First-principles data

## Pd5Cu3 in Fmmm
r2SCAN results
energy above the convex hull: 18 meV per atom
cohesive energy per atom: 4.10 eV/atom
density of states at the Fermi level: 0.71 per eV per atom
Sommerfeld parameter γ from the bare DOS at E$_F$: 13.44 mJ/(mol K²)
volumetric mass density: 10.91 g cm⁻³

## CrVO$_3$ in R3c
r2SCAN+U results
vibrational contribution to the entropy at 50 K: 1.5 J/(mol K)
vibrational contribution to the entropy at 100 K: 10.0 J/(mol K)
vibrational contribution to the entropy at 200 K: 40.5 J/(mol K)
vibrational contribution to the entropy at 298 K: 72.5 J/(mol K)
vibrational contribution to the entropy at 600 K: 145.5 J/(mol K)
vibrational contribution to the entropy at 1000 K: 206.0 J/(mol K)

## Ti2TaAl3 in Cmmm, -2.4% uniaxial strain along [100]
PBEsol+DMFT results
coefficient of the T-linear term in the electronic heat capacity: 10.536 mJ/(mol K²)

## CaLa8Co4 in C2/m
r2SCAN results
energy above the convex hull: 82 meV per atom
cohesive energy per atom: 4.01 eV/atom
density of states at the Fermi level: 0.78 per eV per atom
Sommerfeld parameter γ from the bare DOS at E$_F$: 23.8 mJ/(mol K²)
volumetric mass density: 5.54 g cm⁻³

## LuCu$_2$O$_4$ in I4$_1$/a, uniaxial strain ∥ [001]: +2%
PBEsol+DMFT results
coefficient of the T-linear term in the electronic heat capacity: 20.216 mJ/(mol K²)

## ScMg8 in I4/mmm
r2SCAN results
energy above the convex hull: 10 meV per atom
cohesive energy per atom: 1.97 eV/atom
density of states at the Fermi level: 0.49 per eV per atom
Sommerfeld parameter γ from the bare DOS at E$_F$: 10.44 mJ/(mol K²)
volumetric mass density: 1.94 g cm⁻³

## Pd in Fm-3m
PBEsol results
remark: doubtful: the average over energy may be far from the value at the Fermi level itself, and can even change the other way
heat capacity at room temperature under constant pressure: 25.60 J/(mol K)
entropy at 298.15 K: 36.01 J/(mol K)
experiment: heat capacity 26 J/(mol K) (298.15 K, evaluated compilation), standard entropy 37.8 J/(mol K) (298 K)

## VSCl in C2/m
PBEsol+DMFT results
coefficient of the T-linear term in the electronic heat capacity: 18.549 mJ/(mol K²)

## Ni3Sn in P63/mmc
PBEsol+DMFT results
coefficient of the T-linear term in the electronic heat capacity: 7.008 mJ/(mol K²)
experiment: Sommerfeld coefficient 9 mJ/(mol K²) (from the heat capacity, on a polycrystal)

## Mg$_3$Rh$_3$Ga in Cmmm
r2SCAN results
energy above the convex hull: 28 meV per atom
cohesive energy per atom: 4.04 eV/atom
density of states at the Fermi level: 0.28 per eV per atom
Sommerfeld parameter γ from the bare DOS at E$_F$: 4.62 mJ/(mol K²)
volumetric mass density: 6.60 g cm⁻³

## SrAl2H2 in P-3m1
PET-OMAD-S (machine-learned potential) results
wavenumber of the lowest-lying optical phonon at the Brillouin zone centre (negative if imaginary): 138.3 cm-1
mean coefficient of linear thermal expansion at room temperature: 22.64 ppm/°C
mean Gruneisen parameter ⟨γ⟩ (300 K): 1.423
heat capacity at room temperature under constant pressure: 88.50 J/(mol K)
entropy at 298.15 K: 103.45 J/(mol K)

## NbMnRu$_2$ in Fm$\bar{3}$m
r2SCAN results
energy above the convex hull: 0.0 meV per atom
cohesive energy per atom: 5.88 eV/atom
density of states at the Fermi level: 0.77 per eV per atom
Sommerfeld parameter γ from the bare DOS at E$_F$: 7.24 mJ/(mol K²)
volumetric mass density: 9.82 g cm⁻³

## WRu$_3$Ge$_4$ in R3
PBEsol+DMFT results
coefficient of the T-linear term in the electronic heat capacity: 15.088 mJ/(mol K²)

## Ta$_2$O$_5$ in Cm
r2SCAN results
vibrational contribution to the entropy at 50 K: 10.5 J/(mol K)
vibrational contribution to the entropy at 100 K: 34.3 J/(mol K)
vibrational contribution to the entropy at 200 K: 86.1 J/(mol K)
vibrational contribution to the entropy at 298 K: 131.6 J/(mol K)
vibrational contribution to the entropy at 600 K: 233.8 J/(mol K)
vibrational contribution to the entropy at 1000 K: 317.8 J/(mol K)
experiment: Ta2O5 (phase not stated): standard entropy 34.2 cal/(mol K) (298 K)

## Mg$_2$NCl in R$\bar{3}$m
r2SCAN, harmonic, at constant volume results
r²SCAN-calculated harmonic lattice heat capacity C$_v$ at 298 K: 81.6 J/(mol K)

## YPd3Cu8 in P3m1
r2SCAN results
energy above the convex hull: 93 meV per atom
cohesive energy per atom: 4.17 eV/atom
density of states at the Fermi level: 0.38 per eV per atom
Sommerfeld parameter γ from the bare DOS at E$_F$: 10.8 mJ/(mol K²)
volumetric mass density: 9.38 g cm⁻³